At the r2SCAN+rVV10 level, KCeS2 (R-3m) shows an energy above hull of 0.0 meV/atom, a cohesive energy of 5.00 eV/atom and a density of 3.62 g/cm³.
At the GGA-PBEsol level, HgZn2CdSSe3 (Cm) (+1.5% biaxial strain in the (001) plane, other dimensions held) shows a lowest optical phonon at the zone centre (negative if imaginary) of 29.11 cm⁻¹.
At the r²SCAN level, Ba<sub>3</sub>Pd<sub>4</sub>Ge<sub>4</sub> (Immm, No. 71) shows a width of hyperbolic range of 0.00 eV and a mean interband ε2 from 800 to 2500 nm of 28.
According to r2SCAN+rVV10, KPuGe<sub>2</sub>Br<sub>8</sub> (P-1, No. 2) has a magnetisation of 0.14 T.
According to r2SCAN+rVV10, Cs6SrBr8 (R-3) has a formation energy of -2.10 eV per atom.
According to r²SCAN, LiCaGdSe<sub>3</sub> (C2/m, No. 12) has a quadrupole coupling size (Ca) of 1.13 MHz, a highest NQR line (Ca) of 0.220 MHz, a field gradient Vzz (Gd) of 0.59 ×10²¹ V/m², a field gradient's asymmetry (Gd) of 0.41, a quadrupole coupling size (Gd) of 18.1 MHz and a highest NQR line (Gd) of 9.28 MHz.
According to SevenNet-l3i5+D3(BJ) (machine-learned potential), a 2D sheet of LuOBr (bilayer, parallel stacking, Br over O) has a binding energy of the two layers of 0.271 J/m².
At the r2SCAN shifted to the HSE06 gap level, NH<sub>4</sub>ZrSnF<sub>7</sub> (Pmna, No. 53) shows a refractive index at long wavelengths of 1.62, an electronic permittivity of 2.64, a refractive index at 589 nm of 1.65, a birefringence at long wavelengths of 0.015, a birefringence at 589 nm of 0.016 and a Abbe number of 40.
At the HSE level, Sr<sub>6</sub>Co(CN<sub>2</sub>)<sub>2</sub>N<sub>3</sub>(110) (P2<sub>1</sub>2<sub>1</sub>2, No. 18) (terminated by 2 Sr, with N beneath, from the bulk band edges) (remark: The ionisation energy lies outside the usual range, so it may be wrong) shows a surface electron affinity of 1.61 eV.
According to r²SCAN, CdCrO<sub>4</sub> (C2/m, No. 12) has a nearest neighbours (Cr–O) of 1.61 Å and a nearest neighbours (Cd–O) of 2.22 Å.
According to r²SCAN, CaLaPtSi<sub>3</sub> (Fmmm, No. 69) has a field gradient Vzz (Ca) of -1.01 ×10²¹ V/m², a field gradient's asymmetry (Ca) of 0.64, a quadrupole coupling size (Ca) of 0.999 MHz, a highest NQR line (Ca) of 0.205 MHz and a field gradient Vzz (La) of -2.17 ×10²¹ V/m².
At the r2SCAN+rVV10 level, SrAl<sub>2</sub>Br<sub>8</sub> (P2/c, No. 13) shows a mean Bader charge (Sr) of 1.62 e, a mean Bader charge (Al) of 2.36 e and a mean Bader charge (Br) of -0.79 e.
According to r²SCAN, SrAcTcN4 (P21/m) has an electron mass (along b) of 0.93 m_e, an electron mass (along c) of 1.1 m_e and an electron mass (normal to the bc plane) of 4.5 m_e.
At the r²SCAN level, Pt<sub>3</sub>ZnAl<sub>2</sub> (P4/mmm, No. 123) shows a states at the Fermi level per eV per atom of its element (Pt 5d) of 0.36, a states at the Fermi level per eV per atom of its element (Zn 3d) of 0.006 and a states at the Fermi level per eV per atom of its element (Al 3p) of 0.30.
At the TASK level, CaTe (P6<sub>3</sub>/mmc, No. 194) (+1.5% [1-100] uniaxial strain, lateral dimensions fixed) shows a calculated smallest direct gap of 3.167 eV.
At the r²SCAN level, MgAlF<sub>5</sub>(101) (Immm, No. 71) (terminated by half a plane of AlF<sub>2</sub>, with F beneath, from the bulk band edges) shows a surface electron affinity of 1.77 eV.
At the r²SCAN level, the (211) surface of Heusler Pd2ZrAl (Fm-3m) shows a work function of 3.85 eV.
At the r2SCAN+rVV10 level, P63/m Nb3Te4(10-10) on Fm-3m CdF2(110) shows a shortest distance across of 2.11 Å and an interface dipole of -0.158 eV.
According to r2SCAN+rVV10, Ba<sub>3</sub>Pd<sub>4</sub>Bi<sub>4</sub> (Immm, No. 71) has an electrons per atom (filled shells, Bi 6p) of 3.9 and a band centre from the Fermi level (filled shells, Bi 6p) of -2.54 eV.
According to r²SCAN, Sr<sub>4</sub>SnN<sub>4</sub> (P-1, No. 2) has an electron density of states mass of 0.27 m_e, an effective density of conduction states at 300 K of 3.5e+18 per cm³, a distance to the next conduction band of 1.56 eV, a hole mass of 1.8 m_e, a hole density of states mass of 2.0 m_e and an effective density of valence states at 300 K of 7.1e+19 per cm³.
According to r²SCAN, Ca<sub>2</sub>Pt<sub>3</sub>AgSi<sub>4</sub> (P-4m2, No. 115) has a mean Bader basin volume (Ca) of 13.1 Å³, a mean Bader basin volume (Pt) of 25.9 Å³, a mean Bader basin volume (Ag) of 18.8 Å³ and a mean Bader basin volume (Si) of 13.7 Å³.
Experimentally, Cs2AgBiBr6 (Fm-3m) has a band gap of 2.12 eV (cubic double perovskite, single crystal, 300 K, UV-visible absorption). According to r2SCAN0, Cs<sub>2</sub>AgBiBr<sub>6</sub> double perovskite (geometry: r2SCAN-rVV10) has a calculated band gap of 2.97 eV.
According to r2SCAN with HSE06's shift, amorphous Zn44Ga28Sn28 oxide (remark: a learned potential made the glass) has a refractive index at 633 nm of 2.010.
At the r²SCAN level, Hf4BSe5 (C2/m) shows a states at the Fermi level of 0.25 per eV per atom.